Computed values

LiMgScF6 in P42nm by DFT (r2SCAN) => formation energy from the elements -3.87 eV per atom
Ag2InNi3 in R-3m by mBEEF (remark: doubtful: it includes the strain energy of another functional's geometry) => formation energy from the elements 0.14 eV per atom
Ag2AlCsF6 in R-3 by DFT (r2SCAN) => formation energy from the elements -2.62 eV per atom
Fe5PdPt in Cm by DFT (r2SCAN) (remark: doubtful: it includes the strain energy of another functional's geometry) => formation energy from the elements -0.11 eV per atom
Ti3Pd2Sn3 in P-62m by DFT (r2SCAN) => formation energy from the elements -0.46 eV per atom
BaMo2O6 in P4/m by DFT (r2SCAN) => formation energy from the elements -2.48 eV per atom
B2LuRh3 in P6/mmm by hybrid DFT (HSE06) => formation energy from the elements -0.89 eV per atom
Au4Nb7Pd4Pt12 in Cm by DFT (r2SCAN) => formation energy from the elements -0.57 eV per atom
Sc2MoB6 in P6/mmm by DFT-PBEsol => formation energy from the elements -0.86 eV per atom
Co7Ge in Fm-3m by MACE-MPA-0 (machine-learned potential) => formation energy from the elements -0.01 eV per atom
AgCu2Ti in Pmm2 by DFT (LDA) (remark: doubtful: it includes the strain energy of another functional's geometry) => formation energy from the elements 0.12 eV per atom
Ga2Ni3Y in Cmmm by DFT (r2SCAN) => formation energy from the elements -0.53 eV per atom
Na4O8Pt3 in R-3m by DFT (r2SCAN) => formation energy from the elements -1.15 eV per atom
TiAuAl in I4mm by DFT (LDA) (remark: doubtful: it includes the strain energy of another functional's geometry) => formation energy from the elements -0.48 eV per atom
C11H17F3N2O2 in P-1 by r2SCAN+rVV10 => formation energy from the elements -0.42 eV per atom
Ba2Cu2O5 in Pna21 by r2SCAN+U => formation energy from the elements -1.74 eV per atom
N5Ta2V3 in P-6m2 by DFT (LDA) (remark: doubtful: it includes the strain energy of another functional's geometry) => formation energy from the elements -1.51 eV per atom
AsBiNbTa in Cm by LAK (remark: doubtful: it includes the strain energy of another functional's geometry) => formation energy from the elements 0.01 eV per atom
CaPtW3O12 in R-3 by DFT (r2SCAN) => formation energy from the elements -2.11 eV per atom
C2Cr3N2Ti5 in C2 by DFT-PBEsol => formation energy from the elements -0.77 eV per atom
CGe3Si in Imm2 by rSCAN (remark: doubtful: it includes the strain energy of another functional's geometry) => formation energy from the elements 0.37 eV per atom
Ba3O7Si2 in C2/c by DFT (r2SCAN) => formation energy from the elements -3.18 eV per atom
Sn4Sb3Se in Cmmm by r2SCAN+rVV10 => formation energy from the elements -0.09 eV per atom
NbV2Mn3Al6 in Imm2 by RPA@r2SCAN => formation energy from the elements -0.26 eV per atom
Al2Ga2InN5 in Cm by PET-MAD-S 1.6 (machine-learned potential) => formation energy from the elements -0.91 eV per atom
Ni3Si5Y2 in Ibam by DFT (r2SCAN) => formation energy from the elements -0.81 eV per atom
Li2NbS4V in P-6m2 by RPA@r2SCAN (remark: doubtful: it includes the strain energy of another functional's geometry) => formation energy from the elements -1.47 eV per atom
LaRuSi3 in I4mm by DFT (r2SCAN) => formation energy from the elements -0.73 eV per atom
C14H13CoNO7 in P-1 by r2SCAN+rVV10 => formation energy from the elements -0.47 eV per atom
tetragonal γ-lithium aluminate by revPBE+D3 => formation energy from the elements -2.70 eV per atom; vs experiment: formation enthalpy -1190 kJ/mol, or -3.08 eV/atom (298 K, Kubaschewski's thermochemical tables)
B5Pr2 in C2/c by DFT (r2SCAN) => formation energy from the elements -0.55 eV per atom
CrV in Pm-3m by DFT (r2SCAN) => formation energy from the elements 0.03 eV per atom